Compound	Symmetry	System	expt.	Theory	Result
BaGe6N8	Imm2	CB electrons	-	r2SCAN with spin–orbit coupling	Seebeck coefficient α for a doping density of 1e+18/cm³ at 600 K -662 uV/K; Seebeck coefficient α for a doping density of 1e+19/cm³ at 600 K -464 uV/K; Seebeck coefficient α for a doping density of 1e+20/cm³ at 600 K -270 uV/K; Seebeck coefficient α for a doping density of 1e+21/cm³ at 600 K -101 uV/K
C14H12O8S4	P-1	under uniaxial strain of -0.5% in the [001] direction	unstrained C14H12O8S4 (P-1): volume = 11.43 Å³/atom (100 K, diffraction)	r2SCAN+D4	cell volume per atom 11.1 Å3/atom
Sc3GeN	Cmcm	-	-	DFT (r2SCAN)	small-sphere absorption in water over the 400–700 nm range 16 μm²/μm³; small-sphere absorption in water over the 700–1350 nm range 8.6 μm²/μm³
BaCo2In9	P6/mmm	-	-	DFT (r2SCAN)	worst-axis resistivity scaling figure of merit ρ0 × λ 46.7 ×10⁻¹⁶ Ω m²
Cd3HgSe2Te2	Amm2	-	-	sX-LDA	calculated band gap 0.60 eV
Sr3Cu3Zn	Cmcm	-	-	DFT (r2SCAN)	unscreened plasma energy of the conduction electrons 2.77 eV; unscreened plasma energy (minimum over polarisation directions) 1.79 eV; ħω of the lowest plasmon 7.62 eV; negative of the ratio of the real to the imaginary part of the permittivity at 633 nm 0.91; solar absorptance of an opaque sample 31 %; T_lum (film thickness 10 nm) 40 %
3R β-CuCNS	R3m	-	-	HSEsol	strong-absorption onset (α = 10 μm⁻¹) 4.294 eV; reflectance (589 nm) 14.65 %; refractive index at 589 nm 2.240; extinction coefficient at 589 nm 0.000; refractive index at 193 nm 1.612; extinction coefficient at 193 nm 1.152
Ba7B4S13	C2/c	-	-	r2SCAN+rVV10	bulk modulus B 38 GPa
HfZr3Nb4N4	I4mm	-	-	MACE-MPA-0 (machine-learned potential)	elastic modulus C44 68.37 GPa; polycrystalline Poisson's ratio ν (Hill average) 0.320; longitudinal sound speed in the polycrystalline material 6.420 km s⁻¹; transverse acoustic velocity vT in polycrystalline form 3.301 km s⁻¹; Debye characteristic temperature from elastic data 453.8 K
β-Mg17Al12	-	-	-	DFT (r2SCAN)	reflectance (λ = 450 nm) 85 %; reflectance (λ = 550 nm) 85 %; reflectance (λ = 633 nm) 84 %; reflectance (λ = 650 nm) 84 %
V4Mo2O13	P1	-	-	r2SCAN+U and HSE06	total (electronic + ionic) dielectric constant 11.9
LaY2Mg3Pt3	Amm2	-	-	DFT (r2SCAN)	interband part of Im ε(ω) at a photon energy of 3 eV 7.9; interband part of Im ε(ω) at a photon energy of 5 eV 6.0